BiF3 [P63/mmc, no. 194], at 2.5 GPa | HSE | volume 12.7 Å³/atom; vs lab value: BiF3 (Fm-3m) at ambient pressure: volume = 12.09 Å³/atom (295 K, diffraction)
GeSe [Imm2, no. 44] | r²SCAN+rVV10 shifted to the HSE06 gap | refractive index at 589 nm (along a) 4.20 | refractive index at 589 nm (along b) 4.56 | refractive index at 589 nm (along c) 4.00; vs lab value: GeSe (Pnma): refractive index = 4.25 (at 589 nm)
K3VO4 [I-42m], +2% biaxial strain in the (001) plane, other dimensions held | GGA-PBEsol | static permittivity 7.2
Ag2InGaSe4 [I-4, no. 82] | r²SCAN | lattice thermal conductivity along a at 300 K by the Boltzmann equation in r2SCAN 0.70 W/(m K) | lattice thermal conductivity along b at 300 K by the Boltzmann equation in r2SCAN 0.70 W/(m K) | lattice thermal conductivity along c at 300 K by the Boltzmann equation in r2SCAN 0.64 W/(m K) | free path beyond which half of the heat is carried at 300 K by the Boltzmann equation in r2SCAN 15.8 nm | mean lattice thermal conductivity with one isotope of each element at 300 K by the Boltzmann equation in r2SCAN 0.68 W/(m K) | share of the heat-carrying phonons' scattering that is by four-phonon collisions at 300 K by the Boltzmann equation in r2SCAN 35.9 %
Ac2NOCl [P3m1] | r²SCAN+D3(BJ)-ATM | mean electronic relative permittivity 4.505 | long-wavelength refractive index (mean over directions) 2.123 | birefringence (extraordinary less ordinary index) -0.063
PrAl2Si2(10-11) [P-3m1, no. 164] | r²SCAN | work function 3.47 eV
TaMo3S4Se4 [P1], As substituting for Se (site 3 of 4), 1 in 8 | HSE06+D3(BJ) (remark: doubtful: it includes the strain energy of another functional's geometry) | substitution energy 1.64 eV
Pt2Zn [Pnma] | r²SCAN | resistivity times mean free path along worst axis 17.6 ×10⁻¹⁶ Ω m²
La2Rh5InB2 [P4/mbm, no. 127] | r²SCAN | electrons per atom (filled shells, In 5s) 1.1 | band centre from the Fermi level (filled shells, In 5s) -6.24 eV | electrons per atom (filled shells, In 5p) 2.2 | band centre from the Fermi level (filled shells, In 5p) -2.76 eV | electrons per atom (filled shells, B 2p) 2.3 | band centre from the Fermi level (filled shells, B 2p) -3.98 eV
RbAgPbCl6 [P312, no. 149] | HSE | theoretical least direct gap 1.73 eV | theoretical band gap with spin-orbit coupling 1.68 eV | theoretical least direct gap with spin-orbit coupling 1.73 eV
Ti3PdC [Imma] | r²SCAN | nearest neighbours (Ti–C) 2.11 Å | nearest neighbours (Ti–Pd) 2.49 Å
In6WO12 [R-3, no. 148], H_i center | r²SCAN with HSE06 band edges (remark: further charges may be stable) | zero phonon line (hole capture at charge 0) 3.53 eV | relaxation energy (hole capture at charge 0) 0.95 eV | mean phonon energy (hole capture at charge 0) 70 meV | lower bound on the Huang Rhys factor (hole capture at charge 0) 13.6 | classical barrier to nonradiative capture (hole capture at charge 0) 1.77 eV | emission peak if radiative (hole capture at charge 0) 2.59 eV
La2OTe2 [Ibam, no. 72] | r²SCAN+rVV10 shifted to the HSE06 gap | refractive index at 589 nm (along a) 3.00 | refractive index at 589 nm (along b) 3.24 | refractive index at 589 nm (along c) 3.09
PrPO4 [P21/c] | r²SCAN | shear modulus 60.2 GPa | Young's modulus 155 GPa | Poisson ratio 0.29 | density 5.21 g/cm³ | hydrostatic bulk modulus 121 GPa | universal anisotropy index 0.56; vs lab value: shear modulus = 64 GPa (polycrystal), Young's modulus = 164 GPa (polycrystal)
Ti2NbB4 [Immm], neutral B vacancy (3-fold site), 35-atom cell | HSE | density of states within about 0.4 eV of the Fermi level 0.243 states/eV per atom
Fr2NaGaClF5 [I4mm, no. 107] | r²SCAN | energy of formation -2.78 eV/atom
Ba2ZnO2Cl2 [C2/m] | SevenNet-l3i5 (machine-learned potential) | shear modulus (Hill average) 13.97 GPa | Young's modulus (Hill average) 36.89 GPa | Poisson's ratio (Hill average) 0.320 | longitudinal speed of sound in a polycrystal 3.521 km/s | transverse speed of sound in a polycrystal 1.810 km/s | elastic Debye temperature 207.4 K
HoOCl [P4/nmm, no. 129] | r²SCAN | mean on site force constant (Ho) 216 N/m | mean on site force constant (O) 211 N/m | mean on site force constant (Cl) 67 N/m
epsilon-Zn(OH)2, absolute temperature 300 K | r²SCAN | lattice thermal conductivity (a) 5.5 W/(m K) | lattice thermal conductivity (b) 5.9 W/(m K) | lattice thermal conductivity (c) 6.5 W/(m K)
Cs3PO4 [Pnma, no. 62] | r²SCAN | electron Frohlich coupling 4.30 | electron polaron binding 137 meV | electron polaron mass 1.6 m_e | hole Frohlich coupling 12.5 | mean longitudinal polar phonon 30 meV
Sr2YGeS5 [Cmc21, no. 36] | r²SCAN | electrons per atom (filled shells, Y 4d) 1.7 | electrons per atom (filled shells, Ge 4s) 1.5 | band centre from the Fermi level (filled shells, Ge 4s) -9.50 eV | electrons per atom (filled shells, Ge 4p) 2.1 | electrons per atom (filled shells, S 3p) 4.9 | band centre from the Fermi level (filled shells, S 3p) -3.80 eV
CoRh [Pmma, no. 51] | r²SCAN | net moment 1.47 μB/atom
C18H32Cl2N12O4Zn [P-1, no. 2] | r²SCAN+rVV10 | theoretical band gap 4.64 eV
Hf3C2N [P-3m1, no. 164], +1.8% shear, axes [0001] and [1-100] | SevenNet-0 (machine-learned potential) | lowest optical phonon at the zone centre (negative if imaginary) 84.70 cm⁻¹